Calculated properties

1. Sc$_3$IrGe$_3$ in Cmcm: DFT-r2SCAN DOS at E$_F$ 0.66 per eV per atom
2. Im-3m Ir3Ge7(110) on F-43m InAs(110): r²SCAN+rVV10 (remark: this method failed a lab check: work of separation) interface separation energy 1.45 J m⁻²
3. Hg$_5$Se$_4$Te in R3m, (0001) biaxial strain, ε = +3%: PET-MAD-S 1.6 (machine-learned potential) volume 32 Å³ per atom
4. CaSc$_3$Al$_8$ in R3m: DFT-r2SCAN bare intraband plasma frequency ħω_p 3.58 eV, minimum Drude plasma frequency over polarization directions 3.32 eV, lowest plasmon energy ħω_pl 14.58 eV, absorptance averaged over the solar spectrum in the opaque limit 40 %, fraction of daylight transmitted by a 10-nm-thick film 16 %, hyperbolic spectral bandwidth Δ(ħω) 0.00 eV
5. LiAuGa$_2$Te$_4$ in I-4: r²SCAN+rVV10 computed minimum direct band gap with spin-orbit coupling 0.85 eV
6. RbGa$_2$Bi$_2$ in I4/mmm: r²SCAN+rVV10 real part ε$_1$ of the complex permittivity for 633 nm light 7.1, imaginary part of the relative permittivity at 633 nm 14
7. Sr5Pd2Sn in Fmmm, neutral Sn-on-Pd antisite, 32-atom cell: DFT-r2SCAN D(E) averaged from about 0.4 eV below to about 0.4 eV above E$_F$ 0.520 states/eV per atom
8. Sr$_4$Ga$_2$O$_7$ in P2$_1$/c: DFT-r2SCAN elastic stiffness constant C$_{46}$ -1.0 GPa
9. V$_2$AlC MAX phase in P6$_3$/mmc: rev-vdW-DF2 K$_0$ 177 GPa; vs experiment: bulk modulus 152 GPa (polycrystal, ultrasonic speeds of sound)
10. BaDy$_2$PdO$_5$ in P4/mbm, palladium monovacancy: r²SCAN with HSE06 band edges (remark: further charges may be stable) 300 K emission peak width (FWHM) for capture of a CBM electron by the -1 charge state 0.64 eV
11. RhPt2Bi4 in C2/m: DFT-r2SCAN plasma frequency 4.73 eV, root mean square (RMS) electron velocity on the Fermi surface 6.90 ×10⁵ m/s, ρ$_{0λ}$ product 16.0 ×10⁻¹⁶ Ω m², smallest principal plasma frequency 3.75 eV, largest principal plasma frequency 5.55 eV, ρλ product along the best axis 11.7 ×10⁻¹⁶ Ω m²
12. Pb2NbO2(SeO3)2Cl in P21, on the r2SCAN structure: G₀W₀@r²SCAN computed minimum direct energy gap 4.47 eV
13. LiGa(SeO3)2 in I-42d, at 300 K: DFT-r2SCAN 50% quantile of the κ$_L$-weighted phonon frequency distribution for a 100 nm grain size 57 cm⁻¹, 90% quantile of the κ$_L$-weighted phonon frequency distribution for a 100 nm grain size 122 cm⁻¹
14. TmAgS2 in I41md: DFT-r2SCAN mass density 6.66 g/cm^3
15. CaHgO$_2$ in R-3m, valence-band holes: r²SCAN + spin-orbit coupling thermoelectric power (TEP) at 900 K with doping of 1e+18 per cubic centimetre 766 μV/K, thermoelectric power (TEP) at 900 K with doping of 1e+19 per cubic centimetre 568 μV/K, thermoelectric power (TEP) at 900 K with doping of 1e+20 per cubic centimetre 373 μV/K, thermoelectric power (TEP) at 900 K with doping of 1e+21 per cubic centimetre 197 μV/K
16. In3AlSb4 in I-42m: r²SCAN+rVV10 antimony 5p occupation number per atom 3.5, centroid of the occupied Sb 5p PDOS (E$_{VBM}$ = 0) -2.54 eV